DFT results

1. BaPt2Ge2 (space group C2/m): DFT (r2SCAN) energy above hull 24 meV/atom, cohesive energy 5.06 eV/atom, states at Fermi level 0.31 per eV per atom, unenhanced Sommerfeld coefficient 3.65 mJ/(mol K²), density 9.64 g/cm³, formation energy with spin-orbit coupling -0.801 eV/atom
2. Cu2Fe3PdO8 (space group R-3m): r²SCAN+U energy above hull 94 meV/atom, states at Fermi level 0.54 per eV per atom, unenhanced Sommerfeld coefficient 17.8 mJ/(mol K²), density 5.80 g/cm³
3. Sc5Co2Pt (space group I4/mcm): DFT (r2SCAN) energy above hull 48 meV/atom, cohesive energy 4.90 eV/atom, states at Fermi level 0.74 per eV per atom, unenhanced Sommerfeld coefficient 13.92 mJ/(mol K²), density 5.99 g/cm³, formation energy with spin-orbit coupling -0.493 eV/atom
4. Ti4Ta2Al3C3 (space group C2/c): DFT (r2SCAN) energy above hull 0.0 meV/atom, cohesive energy 6.44 eV/atom, states at Fermi level 0.35 per eV per atom, unenhanced Sommerfeld coefficient 9.7 mJ/(mol K²), density 6.65 g/cm³, formation energy with spin-orbit coupling -0.755 eV/atom
5. Y2Ni3RhP4 (space group P-4m2): DFT (r2SCAN) energy above hull 56 meV/atom, cohesive energy 5.20 eV/atom, states at Fermi level 0.37 per eV per atom, unenhanced Sommerfeld coefficient 8.7 mJ/(mol K²), density 6.60 g/cm³
6. Ti4RuPd (space group P4/mmm): DFT (r2SCAN) energy above hull 6 meV/atom, cohesive energy 5.36 eV/atom, states at Fermi level 0.66 per eV per atom, unenhanced Sommerfeld coefficient 9.30 mJ/(mol K²), density 7.13 g/cm³
7. Ca6IrPt (space group P-31c): DFT (r2SCAN) energy above hull 53 meV/atom, cohesive energy 3.60 eV/atom, states at Fermi level 0.51 per eV per atom, unenhanced Sommerfeld coefficient 9.68 mJ/(mol K²), density 3.83 g/cm³, formation energy with spin-orbit coupling -0.406 eV/atom
8. Hf6BBi2 (space group P-62m): DFT (r2SCAN) energy above hull 0.0 meV/atom, cohesive energy 5.76 eV/atom, states at Fermi level 0.29 per eV per atom, unenhanced Sommerfeld coefficient 6.21 mJ/(mol K²), density 13.46 g/cm³, formation energy with spin-orbit coupling -0.304 eV/atom
9. Sc2GaP (space group Cmcm): DFT (r2SCAN) energy above hull 8 meV/atom, cohesive energy 4.75 eV/atom, states at Fermi level 0.47 per eV per atom, unenhanced Sommerfeld coefficient 4.40 mJ/(mol K²), density 4.07 g/cm³
10. SnTaS2 (space group P-6m2): DFT (r2SCAN) energy above hull 4 meV/atom, cohesive energy 5.22 eV/atom, states at Fermi level 0.26 per eV per atom, unenhanced Sommerfeld coefficient 2.48 mJ/(mol K²), density 7.19 g/cm³, formation energy with spin-orbit coupling -0.936 eV/atom; vs experiment: SnTaS2 (P63/mmc): Sommerfeld coefficient = 4.44 mJ/(mol K²) (at a low temperature, from the heat capacity, on a single crystal), density = 7.31 g/cm³ (density from cell, neutron powder diffraction)
11. Ti5CoNi4 (space group P4/mmm): DFT (r2SCAN) energy above hull 55 meV/atom, cohesive energy 5.02 eV/atom, states at Fermi level 0.87 per eV per atom, unenhanced Sommerfeld coefficient 20.6 mJ/(mol K²), density 6.59 g/cm³
12. V4C2PS (space group P-6m2): DFT (r2SCAN) energy above hull 65 meV/atom, cohesive energy 5.84 eV/atom, states at Fermi level 0.53 per eV per atom, unenhanced Sommerfeld coefficient 10.08 mJ/(mol K²), density 5.43 g/cm³
13. NbSiP (space group P4/nmm): DFT (r2SCAN) energy above hull 16 meV/atom, cohesive energy 5.55 eV/atom, states at Fermi level 0.23 per eV per atom, unenhanced Sommerfeld coefficient 1.59 mJ/(mol K²), density 5.54 g/cm³
14. Sr2TiMoO6 (space group Pmmm): r²SCAN+U energy above hull 11 meV/atom, states at Fermi level 0.07 per eV per atom, unenhanced Sommerfeld coefficient 1.5 mJ/(mol K²), density 5.55 g/cm³
15. Gd4IrIn (space group F-43m): DFT (r2SCAN) energy above hull 0.0 meV/atom, cohesive energy 4.87 eV/atom, states at Fermi level 0.72 per eV per atom, unenhanced Sommerfeld coefficient 10.20 mJ/(mol K²), density 9.52 g/cm³, formation energy with spin-orbit coupling -0.594 eV/atom
16. HfTa5C5 (space group C2/m): DFT (r2SCAN) energy above hull 32 meV/atom, cohesive energy 8.42 eV/atom, states at Fermi level 0.28 per eV per atom, unenhanced Sommerfeld coefficient 7.3 mJ/(mol K²), density 14.22 g/cm³, formation energy with spin-orbit coupling -0.763 eV/atom
17. TmCuIn (space group P-62m): DFT (r2SCAN) energy above hull 0.0 meV/atom, states at Fermi level 0.34 per eV per atom, unenhanced Sommerfeld coefficient 2.40 mJ/(mol K²), density 9.57 g/cm³
18. La12Cu5Sn (space group Immm): DFT (r2SCAN) energy above hull 33 meV/atom, cohesive energy 4.07 eV/atom, states at Fermi level 0.96 per eV per atom, unenhanced Sommerfeld coefficient 40.9 mJ/(mol K²), density 6.50 g/cm³, formation energy with spin-orbit coupling -0.187 eV/atom
19. Ba2BiCu4O8 (space group Cmmm): DFT (r2SCAN) energy above hull 31 meV/atom, cohesive energy 4.42 eV/atom, states at Fermi level 0.14 per eV per atom, unenhanced Sommerfeld coefficient 5.0 mJ/(mol K²), density 6.94 g/cm³, formation energy with spin-orbit coupling -1.410 eV/atom
20. Tm3Rh4Ge13 (space group Pm-3n): DFT (r2SCAN) energy above hull 77 meV/atom, states at Fermi level 0.27 per eV per atom, unenhanced Sommerfeld coefficient 13.0 mJ/(mol K²), density 8.74 g/cm³
21. MnCo2Ni8 (space group C2/m): DFT (r2SCAN) energy above hull 24 meV/atom, cohesive energy 4.60 eV/atom, states at Fermi level 0.78 per eV per atom, unenhanced Sommerfeld coefficient 20.2 mJ/(mol K²), density 8.97 g/cm³
22. Fe3Pd4 (space group C2/m): DFT (r2SCAN) energy above hull 34 meV/atom, cohesive energy 4.45 eV/atom, states at Fermi level 0.53 per eV per atom, unenhanced Sommerfeld coefficient 8.68 mJ/(mol K²), density 10.09 g/cm³
23. LaMg2Bi2 (space group P-3m1): r²SCAN+rVV10 energy above hull 43 meV/atom, cohesive energy 3.23 eV/atom, states at Fermi level 0.50 per eV per atom, unenhanced Sommerfeld coefficient 5.90 mJ/(mol K²), density 6.60 g/cm³, formation energy with spin-orbit coupling -0.615 eV/atom
24. Rh2CuSi (space group P4/mmm): DFT (r2SCAN) energy above hull 43 meV/atom, cohesive energy 5.39 eV/atom, states at Fermi level 0.37 per eV per atom, unenhanced Sommerfeld coefficient 3.52 mJ/(mol K²), density 9.80 g/cm³